When Ga5Al3Sb4As4 [Amm2] (+3% uniaxial strain along [100], other dimensions held) is calculated with r²SCAN, the calculated smallest direct gap is 0.407 eV. When a two-dimensional (2D) nanosheet of Br6 Ca1 Th1 [#51] (layer count 1) is calculated with HSE06+D3(BJ) (remark: doubtful: a label or description may not fit the structure that was computed), the calculated smallest direct gap is 3.274 eV. We ran LC-ωPBE on Be1 Cd3 Te4 [#121] (shear strain of +1.12% between the [100] and [001] directions) and found that its calculated smallest direct gap is 6.362 eV. When B3N2As [R32] (-2.25% biaxial strain in the (0001) plane) is calculated with HSE06, the calculated smallest direct gap is 2.384 eV. When Pb3Zn2Sn3S8 [Cm] is calculated with HSE06 (remark: doubtful: the gap is so narrow that the bands may be crossed or inverted), the calculated smallest direct gap is 0.477 eV. We ran TASK on BaAu2P4 [Fddd] and found that its calculated smallest direct gap is 1.341 eV. When Au1 Cl6 In1 Li2 [#146] is calculated with LDA, the calculated smallest direct gap is 1.853 eV. We ran HSE06 on the (010) surface of CsLiCu2Br4 [I222] (12.5 Å film) and found that its calculated smallest direct gap is 3.978 eV. When CdSnZn2Te4 [I-4] is calculated with GW (G0W0 from HSE06), the calculated smallest direct gap is 2.030 eV. We ran BEEF-vdW on RbAuS2 [P4/mbm] and found that its calculated smallest direct gap is 1.561 eV. We ran HSE06 on SrBa3Ti4O12 [Amm2] (on the lattice of SrPb3Ti4O12) and found that its calculated smallest direct gap is 3.364 eV. We ran sX-LDA on a thin film exposing the (001) face of Ag1 Rb1 S3 (approximately 10 Å thick, indexed in the unit cell of the ordered structure) and found that its calculated smallest direct gap is 2.058 eV. We ran HSE06+D3 on Br4 Si1 [#15] (at a pressure of 8 GPa) and found that its calculated smallest direct gap is 5.386 eV and its hole mass (harmonic mean over directions) is 1.172 m_e. We ran GW (G0W0 from r2SCAN) on 3R-InSe ((10-10) plane strained biaxially by -2.4%) and found that its calculated smallest direct gap is 1.339 eV. In experiments on unstrained InSe (rhombohedral, R3m), the smallest direct gap is 1.35 eV. We ran r²SCAN on Ge1 Te2 [#205] (cell parameters taken from PbTe<sub>2</sub>) and found that its calculated smallest direct gap is 0.557 eV. We ran r²SCAN on Cd1 Pb3 Te4 [#166] ((0001) plane strained biaxially by +1.2%) and found that its calculated smallest direct gap is 1.072 eV. We ran QSGW on K2 O1 [#136] and found that its calculated smallest direct gap is 3.853 eV. When the (11-20) surface of Cd4 S1 Te4 Zn1 [#160] (6.6 Å thin film) is calculated with vdW-DF2, the calculated smallest direct gap is 1.254 eV. We ran r²SCAN on Cs1 H2 O4 P1 [#43] and found that its calculated smallest direct gap is 5.961 eV. We ran HISS+SOC on Bi1 Hf2 Na1 O6 [#44] and found that its calculated smallest direct gap is 4.752 eV, its hole mass (harmonic mean over directions) is 1.503 m_e, its shear modulus (Hill average) is 86.89 GPa, its Young's modulus (Hill average) is 214.8 GPa, its Poisson's ratio (Hill average) is 0.236 and its longitudinal speed of sound in a polycrystal is 5.393 km/s. When Cs2 F6 Hf1 [#225] is calculated with B1WC, the calculated smallest direct gap is 9.285 eV. When Cu2SiSe3 [P21/c] (-1.5% biaxial strain in the (001) plane) is calculated with M11, the calculated smallest direct gap is 6.683 eV. We ran r2SCAN+rVV10 on MoSeTe [Cm] and found that its calculated smallest direct gap is 0.918 eV. We ran r²SCAN on S2 Sc2 Te1 [#71] and found that its calculated smallest direct gap is 1.556 eV. When F1 H4 Na5 [#12] is calculated with r2SCANh, the calculated smallest direct gap is 5.771 eV. When ordered GaSb<sub>0.25</sub>As<sub>0.75</sub> [#8] is calculated with r2SCAN+SOC (remark: doubtful: the gap is so narrow that the bands may be crossed or inverted), the calculated smallest direct gap is 0.058 eV. When GaSb0.25As0.75 (alloy, F-43m) is measured, the band gap is 1.08 eV (film, 300 K, photoemission). We ran SCAN+rVV10 on Rb4OBrI [I4mm] (on the lattice of K4OBrI) and found that its calculated smallest direct gap is 1.027 eV. We ran HSE06+D3(BJ) on Ge2STeSe2 [Cm] (same cell size and shape as Si2STeSe2) and found that its calculated smallest direct gap is 1.371 eV. When Cl6 Cs1 Sn1 Y1 [#149] is calculated with r2SCAN+SOC, the calculated smallest direct gap is 4.087 eV. We ran r2SCAN+D3(BJ) on Cu3VO4 [P-3m1] (on the lattice of Cu3PO4) and found that its calculated smallest direct gap is 1.157 eV. Experimentally, Cu3VO4 (I-42m) has an optical gap of 1.17 eV (roughly, at an unstated temperature, by diffuse reflectance, on a powder). When ordered MgSe<sub>0.5</sub>Te<sub>0.5</sub> [#122] is calculated with PBEsol+D3(BJ), the calculated smallest direct gap is 2.139 eV. When LiZrIrGe [F-43m] is calculated with WC, the calculated smallest direct gap is 2.031 eV.